Within r²SCAN, Zn2PBr (I-42d) (ε = -1.5% along [001], all other strain components zero) is found to have a lowest zone-center optical phonon frequency (negative if imaginary) of 44.46 cm^-1, a direction-averaged optical dielectric constant of 5.850, a zero-frequency electronic refractive index (directional average) of 2.419 and a birefringence (ne − no) of 0.027.
Within GGA-PBEsol, Sr3Ag2Cd2P4 (P-3m1) is found to have a lowest zone-center optical phonon frequency (negative if imaginary) of 46.50 cm^-1.
InAl3P3Sb (Pmm2) (+3% biaxial strain in the (001) plane, other dimensions held) was studied in HSE, where its lowest zone-center optical phonon frequency (negative if imaginary) equals 69.31 cm^-1.
BaZrP2 (R-3m) was studied in r²SCAN, where its lowest zone-center optical phonon frequency (negative if imaginary) equals 95.85 cm^-1.
Within SevenNet-l3i5 (machine-learned potential), Co3Si (Pm-3m) (+1.5% biaxial strain in the (111) plane) is found to have a lowest zone-center optical phonon frequency (negative if imaginary) of 149.3 cm^-1.
CsSnSb (R3m) was studied in GGA-PBEsol, where its lowest zone-center optical phonon frequency (negative if imaginary) equals 49.71 cm^-1.
Within rVV10, carbon oxysulfide (R3m) (pressurized to 4.5 GPa) is found to have a lowest zone-center optical phonon frequency (negative if imaginary) of 169.3 cm^-1.
Within GGA-PBEsol, Mg3Hf4Zr2 (P-1) (pressurized to 1 GPa) is found to have a lowest zone-center optical phonon frequency (negative if imaginary) of 79.28 cm^-1.
hcp argon (pressurized to 4 GPa) was studied in r²SCAN+D3(BJ) (remark: doubtful: two programs disagree under rVV10), where its lowest zone-center optical phonon frequency (negative if imaginary) equals 71.90 cm^-1.
L10 VIr (P4/mmm) (under biaxial strain of +1% in the (100) plane) was studied in r²SCAN, where its lowest zone-center optical phonon frequency (negative if imaginary) equals 167.8 cm^-1.
Within BEEF-vdW, YCo2Ge2 (I4/mmm) (under biaxial strain of +3% in the (001) plane) is found to have a lowest zone-center optical phonon frequency (negative if imaginary) of 127.9 cm^-1.
Within r²SCAN, YLuO2H2 (P-4m2) (same cell size and shape as LaYO2H2) is found to have a lowest zone-center optical phonon frequency (negative if imaginary) of 61.83 cm^-1, a direction-averaged optical dielectric constant of 4.385, a zero-frequency electronic refractive index (directional average) of 2.094 and a birefringence (ne − no) of 0.012.
Within PET-OMat-S (machine-learned potential), RuPdSb (F-43m) is found to have a lowest zone-center optical phonon frequency (negative if imaginary) of 173.7 cm^-1.
Be4Se3O (P-43m) was studied in AM05, where its lowest zone-center optical phonon frequency (negative if imaginary) equals 144.6 cm^-1, its direction-averaged optical dielectric constant equals 6.121, its zero-frequency electronic refractive index (directional average) equals 2.474 and its birefringence (ne − no) equals 0.000.
Within GGA-PBEsol, orthorhombic lanthanum tantalate (ε_biax = -3.6% in the (010) plane, all other strains zero) is found to have a lowest zone-center optical phonon frequency (negative if imaginary) of 77.91 cm^-1, a direction-averaged optical dielectric constant of 5.221 and a zero-frequency electronic refractive index (directional average) of 2.285. Measurements on unstrained LaTaO4 (monoclinic P21/c) find an electronic permittivity of 4.63 (ceramic, 300 K, infrared reflectivity fit).
Be2Cd2STe3 (Pmm2) (same cell size and shape as Be2Hg2STe3) was studied in HISS, where its lowest zone-center optical phonon frequency (negative if imaginary) equals 32.95 cm^-1.
Cu4Zn2SiGeS8 (Pm) (on the lattice of Cu4Cd2SiGeS8) was studied in r²SCAN, where its lowest zone-center optical phonon frequency (negative if imaginary) equals 65.29 cm^-1.
Within GGA-PBEsol, Ba2InAlO5 (Imma) is found to have a lowest zone-center optical phonon frequency (negative if imaginary) of 72.35 cm^-1.
SnHgS2 (P3m1) (+1% uniaxial strain along [11-20]) was studied in GGA-PBEsol (remark: doubtful: it relaxed to a cell whose proportions differ from the given one's by over 8%), where its lowest zone-center optical phonon frequency (negative if imaginary) equals 18.99 cm^-1.
Al2WO6 (P-31m) (at 5 GPa) was studied in GGA-PBEsol, where its lowest zone-center optical phonon frequency (negative if imaginary) equals 262.4 cm^-1, its orientation-averaged phonon thermal conductivity at 300 K equals 28.01 W m⁻¹ K⁻¹, its 300 K lattice thermal conductivity (LTC) transverse to the c axis equals 26.49 W m⁻¹ K⁻¹, its phonon thermal conductivity along the c-axis at 300 K equals 31.06 W m⁻¹ K⁻¹ and its Tr(κL)/3 at 300 K with zero isotopic mass variance equals 28.35 W m⁻¹ K⁻¹.
Within GGA-PBEsol, Hg2GeTe4 (I-42m) is found to have a lowest zone-center optical phonon frequency (negative if imaginary) of 35.27 cm^-1.
ScAgGa (P-6m2) (-0.75% [1-100] uniaxial strain) was studied in HSE, where its lowest zone-center optical phonon frequency (negative if imaginary) equals 93.10 cm^-1.
Mg4STe3 (Cm) was studied in GGA-PBEsol, where its lowest zone-center optical phonon frequency (negative if imaginary) equals 39.34 cm^-1, its direction-averaged optical dielectric constant equals 5.396 and its zero-frequency electronic refractive index (directional average) equals 2.323.
Al4PAs2Sb (P-42m) was studied in GGA-PBEsol, where its lowest zone-center optical phonon frequency (negative if imaginary) equals 79.65 cm^-1, its orientation-averaged phonon thermal conductivity at 300 K equals 33.59 W m⁻¹ K⁻¹, its 300 K lattice thermal conductivity (LTC) transverse to the c axis equals 33.01 W m⁻¹ K⁻¹, its phonon thermal conductivity along the c-axis at 300 K equals 34.74 W m⁻¹ K⁻¹ and its Tr(κL)/3 at 300 K with zero isotopic mass variance equals 34.15 W m⁻¹ K⁻¹.